DFT results

crystal, symmetry, case, lab value, theory, cell volume per atom [Å³/atom]
tetragonal Ta2WRh, P4/mmm, -, -, r²SCAN, 16.4
triclinic CuMnO2, P-1, +1% biaxial strain in the (001) plane, unstrained CuMnO2 (C2/m): volume 11.38 Å³/atom (diffraction), r²SCAN, 11.6
tetragonal Na2TaPN4, I-4, -, -, r²SCAN, 13.5
rhombohedral Co12Zn3InN3, R3m, -, -, r²SCAN, 10.8